Computed values

Crystal  Symmetry  System  Theory  Remark  Calculated VBM–CBM gap [eV]  measured
Y₃BiO₇  Cmcm, no. 63  -  HSE06 hybrid DFT  -  2.88  -
ZnCoF4  P21/c  -  HSE06 hybrid DFT  -  4.72  -
Na2AmAtO6  R-3  -  r2SCAN meta-GGA  -  0.91  -
TaMoN₂  Pmm2, no. 25  Pmm2 ordered phase, 17% dissimilar pairs  HISS  -  0.00  -
AuCuGaAl  Cmme, no. 67  -  vdW-DF3-opt1  -  0.00  -
BaPb₂F₆  P3̄m1, no. 164  -  HSE06 hybrid DFT  -  6.06  -
SnS2O6F2  P21/c  -  r²SCAN+rVV10  -  4.77  -
FeIr2Rh  I-4m2  at 2 GPa  PBEsol+SOC  -  0.00  -
(NO)(AsF₆)  R3, no. 146  -  HSE06 hybrid DFT  -  5.12  -
Nb₂Mn₃Ni  R3̄m, no. 166  -  r2SCAN meta-GGA  -  0.00  -
FrGaH3  C2/m  -  r2SCAN meta-GGA  -  3.38  -
K₄CaU₃O₁₂  Im3̄m, no. 229  -  HSE06 hybrid DFT  -  4.04  -
Sc₂SiGeO₇  Cm, no. 8  -2.25% (001) biaxial strain  MN12-SX  -  6.82  -
Ba2PtO4  Pbam  -  DFT (PBEsol)  -  0.65  -
FeGeP₆  C2/m, no. 12  -  HSE06 hybrid DFT  -  0.00  -
Ba4Sr2Y3Sb3O18  P1  -  r2SCAN meta-GGA  -  4.73  -
Ra₃Pa₂O₇  I4/mmm, no. 139  -  r2SCAN meta-GGA  -  0.00  -
Ti3Cu3Ga2  Pmmm  -  r2SCAN meta-GGA  -  0.00  -
zero-dimensional perovskite Cs₄PbBr₆  -  -  HSEsol  -  4.65  optical gap = 3.9 eV (Pb2+ A-band transition energy)
PdPtF₆  P2₁/c, no. 14  -  HSE06 hybrid DFT  -  3.07  -
SrInSiH  P3m1  -  HSE06 hybrid DFT  -  0.98  -
Au₆InSb  P4/mmm, no. 123  -  HSE06 hybrid DFT  -  0.00  -
CuPt-ordered GaAlAs2  R3m  -  HSE06 hybrid DFT  -  1.72  -
Mg2BeP2  P3m1  -  r2SCAN meta-GGA  doubtful: two programs disagree under PBEsol  1.15  -
WVS₄  Cm, no. 8  -  PBEsol+DMFT  -  0.00  -
In₄AlAs₅  I4̄, no. 82  -  PBE0  -  1.43  -
EuEr₂S₄  Pnma, no. 62  -  HSE06 hybrid DFT  4f levels left out  1.65  -
In₃Al₃As₄P₂  Cm, no. 8  under 2 GPa pressure  evGW@r²SCAN  -  1.98  -
KCl2  C2/m  (010) surface, 8.7 Å film  HSE06 hybrid DFT  -  3.56  -
Ca₂NiN₂  C2/m, no. 12  under uniaxial strain of -0.5% in the [010] direction  HSE06 hybrid DFT  doubtful  0.66  -
Fr₂WOCl₅  I4mm, no. 107  under 8 GPa pressure  r²SCAN+SOC  -  0.00  -
Be₃Al₂B₃P₃O₁₈  P6̄2c, no. 190  -  HSE06 hybrid DFT  -  7.75  -